Calculated properties

LAK run on magnesium manganese copper nitride MgMnCu2N (P4/mmm) (remark: not the ground state) finished: density of states within about 0.2 eV of the Fermi energy = 0.335 states/eV per atom, spin polarization around the Fermi energy = -2.98 %, largest local spin magnetic moment μ_spin = 3.551 Bohr magnetons
SOGGA run on vanadium rhodium carbide V2RhC (P63/mmc) finished: density of states within about 0.2 eV of the Fermi energy = 0.791 states/eV per atom
LDA run on Mn2N (dimanganese nitride) (P63/mmc) finished: density of states within about 0.2 eV of the Fermi energy = 0.854 states/eV per atom
HSE06 run on magnesium copper aluminum germanide Mg3CuAl3Ge2 (P-62m) finished: density of states within about 0.2 eV of the Fermi energy = 0.266 states/eV per atom
PBEsol run on intermetallic Sc3Pd2Ga4 (P-6) finished: density of states within about 0.2 eV of the Fermi energy = 0.358 states/eV per atom, Voigt–Reuss–Hill shear modulus = 57.27 GPa, Hill Young's modulus E_H = 146.4 GPa, elastic constant C11 = 195.7 GPa, elastic constant C12 = 67.29 GPa, elastic constant C13 = 90.37 GPa
HSE06 run on La4Pt3Au (Pmm2) finished: density of states within about 0.2 eV of the Fermi energy = 0.610 states/eV per atom
PBEsol run on CoPt (Pnma) finished: density of states within about 0.2 eV of the Fermi energy = 0.949 states/eV per atom, spin polarization around the Fermi energy = -63.51 %, Voigt–Reuss–Hill shear modulus = 91.48 GPa, Hill Young's modulus E_H = 244.9 GPa, largest local spin magnetic moment μ_spin = 1.895 Bohr magnetons, Poisson's ratio (Voigt–Reuss–Hill average) = 0.338 [lab value: CoPt (P4/mmm): ordered moment = 1.7 μB (for Co, on a powder); CoPt (phase not stated): Young's modulus = 196.13 GPa (tempered after quenching, partly ordered)]
SCAN run on magnesium lanthanum palladium germanide MgLaPd2Ge2 (P-3m1) finished: density of states within about 0.2 eV of the Fermi energy = 0.496 states/eV per atom
r²SCAN+SOC run on scandium aluminum gallium oxide Sc6AlGaO2 (Fmmm), -1.5% axial strain in the [010] direction finished: density of states within about 0.2 eV of the Fermi energy = 0.518 states/eV per atom
r2SCAN run on Ti2MoGe2Si4 (C222), biaxial ε_∥ = -0.75%, (100) plane finished: density of states within about 0.2 eV of the Fermi energy = 0.274 states/eV per atom, E_strain = 2.235 meV per atom, mean in-plane stress σ_∥ (positive = tensile) = -3.261 GPa
PBEsol run on HfPtZn (Cmcm) finished: density of states within about 0.2 eV of the Fermi energy = 0.429 states/eV per atom, Voigt–Reuss–Hill shear modulus = 58.13 GPa, Hill Young's modulus E_H = 156.9 GPa, intraband plasma frequency ω_p (isotropic average) = 4.233 eV, ρ × λ (directional average) = 15.04 10⁻¹⁶ Ω m², Poisson's ratio (Voigt–Reuss–Hill average) = 0.350
vdW-DF run on intermetallic Sc3Pt2Ga (Immm) finished: density of states within about 0.2 eV of the Fermi energy = 0.551 states/eV per atom